{"formula": "Be₂MnF₆", "sg": "C2, no. 5", "xc": "PBE", "largest atom-resolved magnetic moment [Bohr magnetons]": 3.99, "Js [T]": 0.00, "ferromagnetic stabilization energy relative to the lowest competing magnetic order [meV per magnetic atom]": -22}
{"formula": "arsenic defect in Ga₃₄In₂N₃₆", "xc": "HSE06 with charge correction, and PBE+U band edges corrected to HSE06", "defect level position above Ev [eV]": 0.5121}
{"formula": "half-Heusler TaFeSb", "sg": "F-43m, no. 216", "xc": "r²SCAN, at 300 K with vibrations", "vibrationally corrected r²SCAN volume at room temperature [Å³ per atom]": 17.35}
{"formula": "ScInN2", "sg": "R3m", "xc": "vdW-DF-cx", "lowest optical-branch frequency at the BZ center (negative for an imaginary mode) [cm^-1]": 101.0}
{"formula": "NaCoSnO₄", "sg": "P4₁22, no. 91", "xc": "r2SCAN", "theoretical smallest direct gap [eV]": 2.07}
{"formula": "TlVO₃", "sg": "R-3, no. 148", "xc": "r²SCAN+rVV10", "hole effective mass averaged in the layer plane [m_0]": 0.74}
{"formula": "As₂Se₃", "sg": "C2/m, no. 12", "case": "ultrathin sheet, number of layers: 2", "xc": "PET-OMAD-S+D3(BJ) (machine-learned potential)", "cleavage energy Ecl [J m-2]": 0.84}
{"formula": "TiCoIr2", "sg": "P4mm", "xc": "PBE", "density of states within about 0.2 eV of the Fermi energy [states/eV per atom]": 1.044, "average vF [10⁵ m/s]": 2.413}
{"formula": "Pd3PbH", "sg": "Pm-3m", "xc": "r2SCAN", "cell volume per atom [Å³ per atom]": 14.0}
{"formula": "AgBiP₂S₆", "sg": "P312, no. 149", "xc": "the Bethe-Salpeter equation (on r²SCAN's bands)", "S1 exciton binding energy (BSE) [eV]": 0.325, "energy offset ΔE of the lowest optically bright exciton from the lowest singlet state [meV]": 173, "splitting between the lowest singlet and the first non-dark singlet [meV]": 173, "total oscillator strength of the lowest bright exciton [per nm³]": 0.66, "lowest bright exciton oscillator strength for optimally polarised light [per nm³]": 1.0, "E(S1) − E(T1) [meV]": 47.3}
{"formula": "ThRhAu", "sg": "P4/nmm, no. 129", "xc": "PBEsol", "ρph(300 K) along the most conductive axis [μΩ-cm]": 16.55, "resistivity anisotropy ρ_max/ρ_min": 1.59, "phonon-limited electrical resistivity at 77 K from the Ziman formula [μΩ-cm]": 3.77, "phonon-limited temperature coefficient of resistivity α (300 K) [% per K]": 0.35, "Drude relaxation time at room temperature [fs]": 17.7, "ħω_p (PBEsol) [eV]": 3.83}
{"formula": "w-BN", "sg": "P6₃mc, no. 186", "case": "external pressure of 7.5 GPa", "xc": "PBE", "directional harmonic mean hole mass ⟨1/mh*⟩⁻¹ [m_0]": 0.696}
{"formula": "LiMnIO₆", "sg": "R-3, no. 148", "xc": "r2SCAN", "formation enthalpy [eV/atom]": -1.18}
{"formula": "CoSn₂", "sg": "Fm-3m, no. 225", "xc": "r2SCAN", "formation enthalpy [eV/atom]": 0.06}
{"formula": "rutile-type PdF₂", "case": "bands: r2scan", "xc": "constrained RPA (on r²SCAN's bands without spin)", "Hubbard parameter U of the frontier d bands in the constrained random-phase approximation [eV]": 6.5, "JH (cRPA, frontier d bands) [eV]": 0.45, "U/W (cRPA, frontier d bands)": 1.94, "ratio of the intersite electron-transfer energy cost to the hopping-induced orbital broadening": 3.37}
{"formula": "ZrB6", "sg": "Pm-3m", "case": "no spin", "xc": "r2SCAN", "volumetric mass density [g/cm3]": 3.92, "cohesive energy (E_coh) [eV/atom]": 6.18, "DOS(EF) [per eV per atom]": 0.23}
{"formula": "TbBiTe₃", "sg": "C2/m, no. 12", "xc": "r²SCAN+rVV10", "remark": "4f moments left out", "net spin moment [μ_B/atom]": 0.00}
{"formula": "InAlTe₂", "sg": "R3m, no. 160", "xc": "HSE06+D3", "formation enthalpy [eV/atom]": -0.37}
{"formula": "GaAlN₂", "sg": "P3m1, no. 156", "case": "+1.2% biaxial strain parallel to (0001)", "xc": "optB88-vdW", "directional harmonic mean hole mass ⟨1/mh*⟩⁻¹ [m_0]": 1.433, "strain energy per atom [meV atom⁻¹]": 4.376, "mean in-plane stress (negative in compression) [GPa]": 4.912}
{"formula": "Nb₂WCN₂", "sg": "P3m1, no. 156", "xc": "r2SCAN", "lowest optical-branch frequency at the BZ center (negative for an imaginary mode) [cm^-1]": 152.8}
{"formula": "MgNbB4", "sg": "P6/mmm", "xc": "r2SCAN", "r2SCAN resistivity of a square wire of width 8 nm at room temperature [μΩ-cm]": 24.5}
{"formula": "NaPaPt₄", "sg": "F-43m, no. 216", "xc": "r2SCAN", "volumetric mass density [g/cm3]": 15.91, "E_compound − E_competing phases [meV atom⁻¹]": 29, "cohesive energy (E_coh) [eV/atom]": 5.84, "DOS(EF) [per eV per atom]": 0.50}
{"formula": "Ta₂N", "sg": "P-31m, no. 162", "case": "wavelength: 633, thickness: 10", "xc": "PBEsol", "chroma": 3, "solar absorptance αs (flat surface) [%]": 45, "daylight transmission through a film of thickness 10 nm [%]": 19, "width of the hyperbolic energy window [eV]": 0.00}
{"formula": "hexagonal MoP", "xc": "PET-OMAD-S (machine-learned potential)", "remark": "without LO-TO splitting", "highest Γ-point phonon frequency [cm^-1]": 402, "experiment": "highest zone-centre phonon 409 cm⁻¹ (single crystal, Raman at room temperature)"}
{"formula": "Rb₂AcBr₅", "sg": "Pnma, no. 62", "xc": "HSEsol", "formation enthalpy [eV/atom]": -2.14}
{"formula": "WTaNb₂C₄", "sg": "P4/mmm, no. 123", "xc": "PBEsol", "volumetric mass density [g/cm3]": 11.53, "average nearest-neighbor distance ⟨dNN⟩ [Å]": 2.209, "lattice parameter along the a axis [Å]": 4.419, "c [Å]": 4.418, "mean distance between the tungsten site and the 6 closest atoms [Å]": 2.209}
{"formula": "Na₂EuYb₂", "sg": "P-3m1, no. 164", "xc": "r²SCAN+rVV10", "remark": "the magnetic order is undecided", "net spin moment [μ_B/atom]": 0.00}
{"formula": "Mn2Ga2S5", "sg": "P-3m1", "xc": "r2SCAN", "volumetric mass density [g/cm3]": 3.72, "E_compound − E_competing phases [meV atom⁻¹]": 25, "cohesive energy (E_coh) [eV/atom]": 3.93, "experiment": "density 3.73 g/cm³ (trigonal)"}
{"formula": "Li2WO4", "sg": "R-3", "xc": "HSE06", "net spin moment [μ_B/atom]": 0.00}
{"formula": "Zr₂TiAg", "sg": "P4/mmm, no. 123", "xc": "optB86b-vdW", "formation enthalpy [eV/atom]": 0.05}
{"formula": "Ta3V2B2", "sg": "Cmmm", "xc": "r2SCAN", "shear modulus [GPa]": 118, "elastic modulus (E) [GPa]": 303}
{"formula": "SrGaSnH", "sg": "P3m1", "case": "+4.5% uniaxial strain along [0001]", "xc": "HSE06@PBE", "theoretical lowest direct band-gap energy E_dir [eV]": 1.099}